{"formula": "C2N2O2Sr", "sg": "#43", "xc": "r²SCAN", "density [g cm⁻³]": 2.77, "cohesive energy per atom [eV atom⁻¹]": 5.87}
{"formula": "crystal of ZnSe grown under hydrogen at 10^0 bar, anion share 0.45 and a temperature of 1000 °C, with nitrogen doping of 10^15.87 per cm³", "xc": "VASP (PBEsol with hybrid band edges)", "remark": "in holes, at the solubility limit", "log10 of the doping limit in cm⁻³": 16.41}
{"formula": "Tl2AuSbSe3", "sg": "P213", "xc": "r2SCAN+rVV10", "density [g cm⁻³]": 7.70, "cohesive energy per atom [eV atom⁻¹]": 3.01}
{"formula": "lithium barium arsenide Li2BaAs2", "sg": "#139", "xc": "r2SCAN+rVV10", "net spin moment [Bohr magnetons per atom]": 0.00}
{"formula": "potassium cadmium phosphide KCd4P3", "sg": "#166", "xc": "r²SCAN", "m*_DOS,e [m0]": 0.10, "smallest principal value of the conduction-band effective mass tensor [m0]": 0.07, "largest principal value of the conduction-band effective mass tensor [m0]": 0.33, "vertical energy gap from the conduction band edge to the next band up [eV]": 0.78, "m*_DOS,h [m0]": 0.96, "smallest principal effective mass of holes [m0]": 0.35}
{"formula": "strontium platinum arsenide Sr2Pt4As3", "sg": "#119", "xc": "r2SCAN, from the optical spectrum", "intraband plasma energy ħω_p [eV]": 3.11}
{"formula": "silver iron chloride AgFeCl5", "sg": "#2", "xc": "r2SCAN+rVV10", "cell volume per atom [Å³/atom]": 26.2}
{"formula": "B2 cobalt aluminide", "sg": "#221", "xc": "GGA-PBEsol", "density of states within about 0.2 eV of the Fermi energy [states/eV per atom]": 0.401, "average Fermi velocity [10⁵ m/s]": 2.924, "Hill shear modulus [GPa]": 119.4, "aggregate Young's modulus Y (VRH) [GPa]": 297.5, "elastic tensor component C11 [GPa]": 303.6, "elastic tensor component C12 [GPa]": 140.7, "experiment": "Young's modulus = 294 GPa (B2)"}
{"formula": "ScAuAl intermetallic", "sg": "#186", "xc": "GGA-PBEsol", "lowest ω_opt(Γ) (< 0 if imaginary) [1/cm]": 42.33}
{"formula": "YIn2GaO6", "sg": "R3", "case": "-1% uniaxial strain along [1-100]", "xc": "HSE06", "calculated band gap [eV]": 3.52}
{"formula": "terbium tantalum boride Tb2TaB6", "sg": "#191", "xc": "GGA-PBE", "density [g cm⁻³]": 9.46, "ΔE vs. competing phases [meV atom⁻¹]": -12, "electronic density of states at the Fermi level N(E_F) [per eV per atom]": 0.23}
{"formula": "B2C2Mg", "sg": "#164", "xc": "PBEsol on HSE06 bands + spin-orbit coupling", "direction-averaged μ_e at 300 K [cm² V⁻¹ s⁻¹]": 173.2, "basal-plane component of the electron mobility tensor at 300 K [cm² V⁻¹ s⁻¹]": 131.2, "electron mobility along the c axis at 300 K [cm² V⁻¹ s⁻¹]": 257.3, "μ_p at 300 K (isotropic average) [cm² V⁻¹ s⁻¹]": 210.0, "mobility of holes parallel to the basal plane at T = 300 K [cm² V⁻¹ s⁻¹]": 40.76, "300 K hole mobility along the crystallographic c axis [cm² V⁻¹ s⁻¹]": 548.4}
{"formula": "fluorite-type lutetium dihydride", "sg": "#225", "case": "biaxially strained by +2.25% in the (001) plane, cell otherwise fixed", "xc": "GGA-PBEsol", "ρ(300 K) [μΩ cm]": 13.0, "experiment": "unstrained LuH2 (cubic fluorite, Fm-3m): resistivity = 9.3 μΩ cm (295 K, four-probe resistivity)"}
{"formula": "Cl2Mn9O8", "sg": "#1", "xc": "r²SCAN", "density [g cm⁻³]": 4.31, "ΔE vs. competing phases [meV atom⁻¹]": 70, "cohesive energy per atom [eV atom⁻¹]": 4.65}
{"formula": "potassium gold telluride KAuTe", "sg": "#67", "xc": "r²SCAN", "enthalpy of formation [eV atom⁻¹]": -0.70}
{"formula": "potassium cesium antimonide (CsK2Sb)", "sg": "#225", "xc": "r2SCAN+rVV10", "density [g cm⁻³]": 3.54, "ΔE vs. competing phases [meV atom⁻¹]": -33, "cohesive energy per atom [eV atom⁻¹]": 1.95}